How well do first-principles methods describe ferruccite (NaBF4) (Cmcm)?

Volume
- calculated, r2SCAN+D3: 11.39 Å³/atom
- calculated, revTPSS: 12.8 Å³/atom
- calculated, r2SCAN0: 11.47 Å³/atom
- calculated, SevenNet-l3i5 (machine-learned potential): 12.61 Å³/atom
- calculated, rVV10: 11.79 Å³/atom
- calculated, optB86b-vdW: 11.93 Å³/atom
- calculated, r2SCAN+rVV10: 11.27 Å³/atom
- calculated, GGA-PBE: 12.82 Å³/atom
- calculated, r2SCAN-L: 11.44 Å³/atom
- calculated, GGA-PBEsol: 12.04 Å³/atom
- calculated, PBE0: 12.32 Å³/atom
- calculated, LAK: 11.07 Å³/atom
- calculated, HSE: 12.31 Å³/atom
- calculated, rev-vdW-DF2: 12.01 Å³/atom
- expt.: 12.11 Å³/atom (diffraction)

Formation energy
- calculated, HSE: -3.102 eV/atom
- calculated, r2SCAN-L: -3.001 eV/atom
- calculated, B3LYP: -3.188 eV/atom
- calculated, LDA: -3.154 eV/atom
- calculated, r2SCAN+D4: -3.191 eV/atom
- calculated, SCAN: -3.188 eV/atom
- calculated, GGA-PBEsol: -2.974 eV/atom
- calculated, the RPA on formation and cohesion (on PBEsol's orbitals): -3.08 eV/atom
- calculated, r2SCAN0: -3.274 eV/atom
- calculated, r²SCAN: -3.178 eV/atom
- calculated, optB88-vdW: -3.104 eV/atom
- calculated, GGA-PBE: -2.95 eV/atom
- calculated, PBE0: -3.104 eV/atom
- calculated, RPA, on the r2SCAN structure: -3.14 eV/atom
- expt.: -1844.7 kJ/mol, or -3.1865 eV/atom (formation enthalpy, 298 K)
- expt.: -1774 kJ/mol, or -3.064 eV/atom (formation enthalpy, single crystal, 298 K)

Heat capacity at 300 K
- calculated, r2SCAN, quasi-harmonic to first order, at constant pressure: 114.6 J/(K mol NaBF4)
- expt.: 120.3 J/(mol K) (heat capacity, 298 K)
- expt.: 28.74 cal/(mol K) (heat capacity, 298 K)

Density
- calculated, r2SCAN0: 2.65 g/cm³
- calculated, rev-vdW-DF2: 2.53 g/cm³
- calculated, HSE: 2.47 g/cm³
- calculated, GGA-PBEsol: 2.524 g/cm³
- calculated, r²SCAN: 2.62 g/cm³
- calculated, r2SCAN+rVV10: 2.7 g/cm³
- calculated, PBE0: 2.47 g/cm³
- calculated, GGA-PBE: 2.37 g/cm³
- expt.: 2.47 g/cm³ (293.15 K)
- expt.: 2.5 g/cm³ (ferruccite, given as specific gravity)
- expt.: 2.4 g/cm³ (ferruccite)
- expt.: 2.507 g/cm³ (ferruccite, from unit cell, X-ray)

Thermal expansion at 300 K
- calculated, r2SCAN, quasi-harmonic to first order: 48.8 10⁻⁶/K
- calculated, r2SCAN, fully quasi-harmonic: 84.8 10⁻⁶/K
- expt.: 84.3 10⁻⁶/K (293 to 513 K, synchrotron powder XRD)